formula; space group; case; functional; remark; result; observed
hexagonal ZrBeSi; P-6m2; -; DFT-r2SCAN; -; computed band gap 0.00 eV; -
monoclinic Li2Ti2WOF14; C2; -; r2SCAN+rVV10; -; "density 3.98 g/cm³; energy above competing phases -10 meV/atom; cohesive energy 5.20 eV/atom"; -
rhombohedral Rb2Pb2O3; R-3m; -; DFT-HSE06; -; energy of formation -1.18 eV/atom; -
NaTl2ScBr6; Fm-3m; -; r2SCAN+rVV10; -; "density 5.09 g/cm³; energy above competing phases 43 meV/atom; cohesive energy 3.39 eV/atom"; -
B2 MgAg; Pm-3m; at 10 GPa; DFT-r2SCAN; -; volume 16.1 Å³/atom; MgAg (Pm-3m) at ambient pressure: volume = 18.00 Å³/atom (diffraction)
orthorhombic NaLi2F3; Immm; -; DFT-r2SCAN; doubtful: it includes the strain energy of another functional's geometry; energy of mixing from LiF and NaF in the Fm-3m structure 49.31 meV/atom; -
tetragonal ZnInGaSe4; I-4; -; DFT-PBEsol; -; mean electron mass 0.11 m_e; -
monoclinic Ni2(OH)3Br; P2_1/m; -; DFT-PBE; -; net moment 0.00 μB/atom; -
tetragonal ordered Mg0.5Hg0.5S; P-4m2; -2% (001) biaxial strain; DFT (LDA); -; volume 22.9 Å³/atom; -
hexagonal Ca2CuCd2P3; P6_3/mmc; -; r2SCAN+rVV10; -; "density 4.68 g/cm³; energy above competing phases 19 meV/atom; cohesive energy 3.54 eV/atom"; -
KSbP2Se6; P21; -; DFT-HSE06; -; computed band gap 2.39 eV; -
orthorhombic BaPb2S3; Cmcm; -; r2SCAN+rVV10; -; energy of formation -1.25 eV/atom; -
rhombohedral NaInSe2; R-3m; arsenic atom occupying a selenium lattice site (AsSe), 1 out of 14; RPBE; -; "computed widest gap near the Fermi level 1.005 eV; computed gap between filled and empty levels 0.000 eV"; -
monoclinic NaAgBi2S4; P2/m; -; DFT-r2SCAN; -; "density 6.11 g/cm³; energy above competing phases 10 meV/atom; cohesive energy 3.13 eV/atom"; -
orthorhombic HgIBr (mercury(II) bromide iodide); Cmc2_1; -; r2SCAN+rVV10; -; "density 6.33 g/cm³; energy above competing phases 6 meV/atom; cohesive energy 1.66 eV/atom"; -
cubic FePtGe; F-43m; -; DFT-r2SCAN; -; "largest atomic moment 3.45 μB; magnetisation 0.88 T; size of the spin polarisation at Fermi level 46 %; lead of parallel spins over the best other order 145.9 meV per magnetic atom"; -
monoclinic NaZnInTe3; Cc; -; DFT-r2SCAN; -; volume 34.6 Å³/atom; -
CaRhO3; Cmcm; j: 0.35, double counting: following, kelvin: 600; PBEsol+DMFT at 600 K with J = 0.35 eV, paramagnetic; -; "paramagnet's gap by DMFT 0.0 eV; mass enhancement by DMFT 1.7; electronic heat capacity coefficient γ by DMFT, per formula unit 20.8 mJ/(mol K²); paramagnet's largest lasting local moment along one axis by DMFT 0.5 μB; largest instantaneous local moment along one axis by DMFT 1.34 μB"; -
orthorhombic LiI·H2O; Pmma; -; DFT-HSE06; -; computed least direct gap 5.01 eV; -
K3IO; Pm-3m; -; DFT-PBEsol; -; "density 2.955 g/cm³; mean distance to the nearest neighbour 2.852 Å; lattice constant a 5.268 Å; mean distance from the I site to its 12 nearest neighbours 3.725 Å"; a = 5.283 Å (diffraction)
rhombohedral YInTe3; R3m; -; optB86b-vdW; -; energy of formation -0.83 eV/atom; -
monoclinic MoCrSi2; P2_1; -1.6% (100) biaxial strain; DFT-r2SCAN; -; "longest distance from Cr to its first shell of neighbours 2.943 Å; strain normal to the (100) plane 1.114 %"; -
cubic V3Ni4Sb4; P-43m; double counting: fixed, kelvin: 600; PBEsol+DMFT at 600 K with a fixed double counting; -; magnetic ions' share of the states at the poorer edge of the gap by DMFT, taken as 0 if there is no gap or a wide band sets it 0.0 %; -
tetragonal NiCuAl2; P4/mmm; -; PET-OMat-S (machine-learned potential); -; volume 12.5 Å³/atom; -